[rVV10] In6Te3Se2S in P1: atomic volume = 31 Å³ per atom
[r2SCAN+rVV10] CuMn4SbTe3 in Cm: atomic volume = 26 Å³ per atom
[r2SCAN+rVV10] Y3Te2S in P-3m1: atomic volume = 26 Å³ per atom
[r2SCAN] ScAgS2 in P3m1: atomic volume = 21 Å³ per atom
[r2SCAN+rVV10] Sr3TiO5 in Pmmn, no spin: atomic volume = 14 Å³ per atom
[r2SCAN] SrCu2GeP in I4mm: atomic volume = 17 Å³ per atom
[r2SCAN] La5Ir2Ge5 in C2/m: atomic volume = 25 Å³ per atom
[r2SCAN] HfO2 in Pmn21: atomic volume = 11 Å³ per atom; vs experiment: HfO2 (P21/c): volume 11.53 Å³/atom (diffraction)
[r2SCAN] ordered Hf0.5Ti0.5Pd3 in P4/mmm, 2 + 2 superlattice: atomic volume = 15 Å³ per atom
[r2SCAN] BaMg6Ge2 in P4/mmm: atomic volume = 24 Å³ per atom
[r2SCAN] Ba3Yb2MoO9 in P-3m1: atomic volume = 15 Å³ per atom
[r2SCAN] Pt10In5Ga in P2/m: atomic volume = 17 Å³ per atom